Simulation summary

We ran PBEsol on ordered Cs0.75K0.25F [Pm-3m] and found that its E_form is -2.7 eV per atom.
Experiment gives NbB2 (P6/mmm) a formation enthalpy of -60 kcal/mol (298 K). When AlB2-type niobium diboride [P6/mmm] is calculated with PET-MAD-S 1.6 (machine-learned potential), the E_form is -0.8 eV per atom.
When Au3BiS3 [R3c] is calculated with r²SCAN+D4, the E_form is -0.2 eV per atom.
When Ge2KRh2 [I4/mmm] is calculated with r²SCAN, the E_form is -0.5 eV per atom.
Measurements on SrWO4 (I41/a) find a formation enthalpy of -1639 kJ/mol, or -2.832 eV/atom (298 K, Barin's thermochemical tables). When scheelite-type strontium tungsten oxide is calculated with PBE, the E_form is -2.7 eV per atom.
When Na2O6SiTe [R3] is calculated with r²SCAN, the E_form is -2.0 eV per atom.
We ran r²SCAN on LiLuMo2O8 [I-4] and found that its E_form is -2.6 eV per atom.
In the lab, Cr3Si (Pm-3n) shows a formation enthalpy of -138 kJ/mol, or -0.357 eV/atom (298 K). When trichromium silicide [Pm-3n] is calculated with PBEsol, the E_form is -0.4 eV per atom.
When Y2SiI [R-3m] is calculated with r²SCAN, the E_form is -1.1 eV per atom.
When AgAlTe2 [I-42d] is calculated with PBE0, the E_form is -0.5 eV per atom.
We ran r²SCAN on BiIO2Sr [Cmcm] and found that its E_form is -2.0 eV per atom.
We ran r²SCAN on As3Mo2 [C2/m] and found that its E_form is -0.3 eV per atom.
When ReOCl3 [C2/m] is calculated with r²SCAN, the E_form is -1.1 eV per atom.
We ran r²SCAN on Sb5Te4 [P-3m1] and found that its E_form is 0.0 eV per atom.
We ran r²SCAN+rVV10 on As2B2Hf8Te5 [R-3m] and found that its E_form is -0.9 eV per atom.
We ran r²SCAN+rVV10 on PSeTh [P4/nmm] and found that its E_form is -1.7 eV per atom.